First-principles data

Crystal  Symmetry  Case  Method  Remark  Result  measured
VMn2As  Fm-3m  -  r2SCAN meta-GGA  -  Bader partial charge averaged over V sites 0.60 e; Bader partial charge averaged over Mn sites 0.24 e; Bader partial charge averaged over As sites -1.09 e  -
VB2(10-11) grown on Bi2GeO5(110)  -  -  r2SCAN+rVV10  -  minimum interfacial distance 1.41 Å; interface dipole 1.09 eV  -
LiCuCO3  P21/c  Zn on Li's site  HSE06 hybrid DFT  -  transition level (+1/-1) above Ev 2.07 eV; transition level (+1/-1) below Ec 1.49 eV; transition level (-1/-3) above Ev 2.62 eV; transition level (-1/-3) below Ec 0.94 eV  -
Ba4In6O13  Iba2  -  r2SCAN meta-GGA  -  formation energy relative to the convex hull 32 meV per atom; cohesion energy 4.78 eV/atom; theoretical density 6.61 g/cc  -
CuMnAs  P4/nmm  -2% biaxial strain in the (001) plane  HSE06 hybrid DFT  not the ground state; doubtful: it relaxed to a cell whose proportions differ from the given one's by over 8%  electronic density of states near the Fermi level (within about 0.2 eV) 0.179 states/eV per atom; spin polarisation of the electronic states near the Fermi level -12.62 %; maximum atom-resolved spin moment 4.525 Bohr magnetons; strain energy per atom 5.334 meV per atom; average in-plane normal stress (+ tensile, − compressive) -2.636 GPa  CuMnAs (tetragonal Cu2Sb type, P4/nmm): ordered moment = 3.6 μB (film, for Mn, 300 K, neutron diffraction)
FeSi-type MnSi  -  -  HSEsol  in its own antiferromagnetic order  magnetization M 0.00 Bohr magnetons per atom  saturation moment per atom = 0.2 μB (cubic B20, single crystal, SQUID magnetometry)
MgTa2N4  Cmcm  holes  HSE06 + spin-orbit coupling  -  peak thermoelectric power factor per relaxation time at 300 K 8.8 ×10¹⁰ W/(m K² s); peak thermoelectric power factor per relaxation time at 600 K 24 ×10¹⁰ W/(m K² s); peak thermoelectric power factor per relaxation time at 900 K 40 ×10¹⁰ W/(m K² s)  -
ReMoS2Se2  R3m  -  SG4  -  electronic density of states near the Fermi level (within about 0.2 eV) 0.658 states/eV per atom  -
BiNiSe  Pmn2_1  -  r2SCAN+rVV10  -  theoretical density 9.37 g/cc; E_hull (compound itself excluded from the hull) 5 meV per atom; cohesion energy 3.66 eV/atom; DOS at the Fermi level 0.50 per eV per atom  -
Rb2S5  P212121  -  r2SCAN+rVV10  -  rate of change of the band gap with pressure -18.1 meV/GPa; theoretical dE_g/d ln V 0.29 eV; theoretical dE_g^dir/d ln V 0.55 eV; modulus of hydrostatic compression 16.2 GPa  -
Sn2Ge3SSe4  Cm  neutral v_Ge center (site 3 of 3), 30-atom cell, μi = μi(pure element)  HSE06 hybrid DFT  doubtful: it includes the strain energy of another functional's geometry  formation energy -0.19 eV  -
L10 MnGa(001) slab  -  terminated by Ga over Mn  r2SCAN meta-GGA  -  WF 4.72 eV  -
KCuHF6  P1  -  r2SCAN meta-GGA  -  m* of holes at 6° from the c-axis 5.9 m_e; hole effective mass at 5° from the a axis 21 m_e  -
fcc Pt  -  uniaxial strain ε = +2% along [111]  WC  -  electronic density of states near the Fermi level (within about 0.2 eV) 1.814 states/eV per atom; ⟨vF⟩ 4.205 10⁵ m/s; ħω_p (directional average) 8.782 eV; in-plane Drude plasma frequency 8.985 eV; Drude ħω_p (c-axis component) 8.363 eV; product of resistivity and electron mean free path, averaged over directions 3.522 10⁻¹⁶ Ω m²  unstrained Pt (Fm-3m): plasma energy = 5.15 eV (Drude fit by eye to infrared optical constants); unstrained Pt (fcc, Fm-3m): plasma energy = 5.15 eV (optical)
MgNiZn11  C2/m  -  r2SCAN meta-GGA  -  reflection dip wavelength λ_dip 560 nm; reflectance R(λ_dip) 68 %  -
ZnPt3O6  Cmmm  -  HSE06 + spin-orbit coupling  -  intrinsic thermopower at 600 K with a scattering rate proportional to the density of states -338 μV K⁻¹; intrinsic thermopower at 900 K with a scattering rate proportional to the density of states 218 μV K⁻¹  -